TiP2O7 (space group P21/c) by r²SCAN shifted to the HSE06 gap → photon energy hν at the 1 per micron onset of direct absorption 4.74 eV, theoretical energy difference ΔE (absorption onset minus band gap) 0.10 eV, photon energy hν at the 10 per micron onset of direct absorption 4.95 eV, 589 nm absorption coefficient due to k-conserving transitions 0.00 per μm, limiting efficiency of a 0.5-micrometre-thick solar cell based on the direct absorption spectrum 0.0 %
hexagonal GaN, (Ca(Ga) + P(N)) complex by HSE06 (remark: Ca_Ga–P_N can rearrange into a lower defect) → donor level (+1/0) above Ev 1.03 eV, donor level (+1/0) below Ec 2.17 eV, acceptor level (0/−1) above Ev 1.10 eV, acceptor level (0/−1) below Ec 2.10 eV
silver aluminum selenide AgAlSe2 (space group P3m1), Ge(Al), 11.1% Ge substitution by LDA → theoretical largest spacing between adjacent energy levels near the Fermi level 0.329 eV, theoretical energy of the lowest unoccupied state relative to the highest occupied state 0.000 eV [lab value: undoped AgAlSe2 (I-42d): band gap = 2.55 eV]
Sr2Cu5Zn4 intermetallic (space group Fmmm) by r²SCAN → unscreened free-electron (Drude) plasma energy 4.66 eV, smallest eigenvalue of the unscreened plasma frequency tensor 4.20 eV, lowest bulk plasmon energy 10.41 eV, plasmonic quality factor −ε1/ε2 at 633 nm 1.3, solar absorptance of an opaque sample 27 %, light transmittance τv of a 10 nm layer 42 %
Ag5(PO4)Se (space group P4/nmm), Se vacancy, in the growth that favours it most by r²SCAN with HSE06 band edges (remark: further charges may be stable) → midgap formation energy 0.90 eV
antiperovskite Ca3BiN (space group Pm-3m) by r²SCAN → E_form -1.2 eV per atom
wurtzite MnS by r²SCAN → hole effective mass mh* in the (001) plane 3.8 m_e, hole effective mass along c 4.0 m_e
rubidium uranium plutonium selenide Rb2UPuSe4 (space group P2/m) by HSE06 → theoretical Eg (direct) 0.83 eV